First-principles data

At the rSCAN level, Pb5Si2C (Cmm2) shows an average volume per atom of 27.3 Å^3/atom.

At the r2SCAN+rVV10 level, MgZrSe3 (P21/m) shows an average volume per atom of 24.0 Å^3/atom.

At the r²SCAN level, Cu<sub>2</sub>SiSeS<sub>2</sub> (Imm2) shows an average volume per atom of 18.5 Å^3/atom.

At the PBEsol level, MoCo3Ni4 (I4/mmm) shows an average volume per atom of 10.9 Å^3/atom.

At the r2SCAN+rVV10 level, TiTaCr<sub>4</sub> (F-43m) (+1% (110) biaxial strain) shows an average volume per atom of 13.5 Å^3/atom.

At the rSCAN level, LiCd2AlSe4 (I-4) shows an average volume per atom of 25.6 Å^3/atom.

According to r²SCAN, Sc6Fe2Tl (Immm) has an average volume per atom of 21.0 Å^3/atom.

At the r²SCAN level, V<sub>6</sub>GaSb (Pm-3) shows an average volume per atom of 14.2 Å^3/atom.

In experiments on unstrained ScCuO2 (R-3m), the volume is 12.75 Å³/atom (diffraction). At the rigid-ion Morse (force field) level, delafossite ScCuO<sub>2</sub> (R-3m) (+1.5% (11-20) biaxial strain) shows an average volume per atom of 13.0 Å^3/atom.

At the LDA level, Cu<sub>2</sub>Ga<sub>2</sub>Sn (P-3m1) shows an average volume per atom of 16.7 Å^3/atom.

According to r²SCAN, BiHgOS (C2) has an average volume per atom of 21.6 Å^3/atom.

According to r²SCAN, LuBiV<sub>2</sub>O<sub>8</sub> (I-4) has an average volume per atom of 12.0 Å^3/atom.